Simulation summary

Task: estimate the DFT-HSE06 result for Cm2CCl2 (space group P-3m1, #164).
Answer: calculated min. direct gap 0.43 eV

Task: estimate the DFT-HSE06 result for C11H16BrClNOPt (space group P-1).
Answer: calculated min. direct gap 3.54 eV, calculated band gap in the presence of spin-orbit coupling 3.40 eV and calculated direct gap Eg,dir with spin-orbit coupling included 3.40 eV

Experimentally, Y2Mo3O12 (tetragonal, P-421m) has a density of 4.79 g/cm³.
Task: estimate the DFT-HSE06 result for Y2Mo3O12 (yttrium molybdenum oxide) (space group Pba2, #32).
Answer: calculated min. direct gap 5.16 eV, mass per unit volume 3.81 g cm⁻³ and signed distance to the hull of all other phases (positive above) 27 meV atom⁻¹

Q: What does DFT-HSE06 give for Sr2CaF7 (strontium calcium fluoride) (space group C2/m, #12)?
A: The calculated min. direct gap is 1.60 eV.

Task: estimate the DFT-HSE06 result for BLiSi (space group P-6m2, #187).
Answer: calculated min. direct gap 1.44 eV

Q: What does HSEsol give for Bi2Sn2Te5 (bismuth tin telluride) (space group P-3m1, #164)?
A: The calculated min. direct gap is 0.60 eV, the mass per unit volume is 7.33 g cm⁻³ and the signed distance to the hull of all other phases (positive above) is 1 meV atom⁻¹.

Q: What does DFT-HSE06 give for BaLa2BeO5 (barium lanthanum beryllium oxide) (space group P2_1/c, #14)?
A: The calculated min. direct gap is 5.41 eV and the calculated band gap in the presence of spin-orbit coupling is 5.40 eV.

Task: estimate the DFT-HSE06 result for Fr2HSb (space group Pnma, #62).
Answer: calculated min. direct gap 1.41 eV

Q: What does r2SCAN+rVV10 give for CCl18Rb4Zr6 (space group C2/m, #12)?
A: The calculated min. direct gap is 1.42 eV.

As measured, BN (P63mc) has a density of 3.48 g/cm³ (wurtzite, 300 K). As measured, BN (hexagonal layered, P63/mmc) has a smallest direct gap of 6.36 eV (film, 300 K, photocurrent excitation spectroscopy).
Task: estimate the DFT-HSE06 result for w-BN (space group P63mc).
Answer: calculated min. direct gap 10.01 eV, mass per unit volume 3.53 g cm⁻³ and signed distance to the hull of all other phases (positive above) 59 meV atom⁻¹

Q: What does DFT-HSE06 give for Ge2HgO5 (space group C2/c, #15)?
A: The calculated min. direct gap is 2.97 eV and the calculated band gap in the presence of spin-orbit coupling is 2.57 eV.

Q: What does DFT-HSE06 give for HO6PRbV (space group Pbca, #61)?
A: The calculated min. direct gap is 3.85 eV and the calculated band gap in the presence of spin-orbit coupling is 3.85 eV.